Laboratory data

compound & method & conventional cell volume [Å³] \\
\hline
ReH4NO4 (I41/a, Z = 4, 20 K, diffraction) & experiment & 446 \\
AlP (cubic, F-43m, Z = 4, 298 K) & experiment & 163 \\